[HSE06+D3] ScInS3 in #11, +0.75% uniaxial strain parallel to [010] (remark: without LO-TO splitting): highest Γ-point phonon frequency = 385 cm⁻¹
[PET-OMat-S (machine-learned potential)] Ru2Al3 in #139, -1% uniaxial strain parallel to [100] (remark: without LO-TO splitting): highest Γ-point phonon frequency = 384 cm⁻¹
[SOGGA] WMoRh2 in #123 (remark: without LO-TO splitting): highest Γ-point phonon frequency = 227 cm⁻¹
[GFN1-xTB (tight binding)] SnSi4Ge2C in Cm, -4.5% biaxial strain in the (001) plane (remark: without LO-TO splitting): highest Γ-point phonon frequency = 673 cm⁻¹
[r2SCAN] Sr3PtO4 in #139, same cell size and shape as Ba3PtO4 (remark: without LO-TO splitting): highest Γ-point phonon frequency = 568 cm⁻¹
[PBEsol] CdHgSSe in #156, under biaxial strain of -2.4% in the (0001) plane (remark: without LO-TO splitting): highest Γ-point phonon frequency = 263 cm⁻¹
[MACE-MPA-0 (machine-learned potential)] Zr2InN in #166, same cell size and shape as Ti2InN (remark: without LO-TO splitting): highest Γ-point phonon frequency = 597 cm⁻¹
[HSE06] La3RuZn2 in P4/mmm (remark: without LO-TO splitting): highest Γ-point phonon frequency = 138 cm⁻¹
[rev-vdW-DF2] LaFI2 in R3m (remark: without LO-TO splitting): highest Γ-point phonon frequency = 267 cm⁻¹
[PET-OMat-S (machine-learned potential)] FeSi-type RuGe (remark: without LO-TO splitting): highest Γ-point phonon frequency = 287 cm⁻¹
[PBEsol] Tl2Ga3P3S3 in #6, same cell size and shape as Tl2In3P3S3 (remark: without LO-TO splitting): highest Γ-point phonon frequency = 355 cm⁻¹
[PBEsol] ZrNbSiC in #187 (remark: without LO-TO splitting): highest Γ-point phonon frequency = 600 cm⁻¹
[r²SCAN+rVV10] Cs2SnSe3 in #12 (remark: without LO-TO splitting): highest Γ-point phonon frequency = 269 cm⁻¹
[r²SCAN+rVV10] In2SiSeS2 in #2 (remark: without LO-TO splitting): highest Γ-point phonon frequency = 549 cm⁻¹
[HISS] FrK2TaO4 in #121 (remark: without LO-TO splitting): highest Γ-point phonon frequency = 869 cm⁻¹
[r²SCAN+rVV10] K3SbS4 in #36 (remark: without LO-TO splitting): highest Γ-point phonon frequency = 377 cm⁻¹ [experiment: highest zone-centre phonon = 390 cm⁻¹ (powder, Raman)]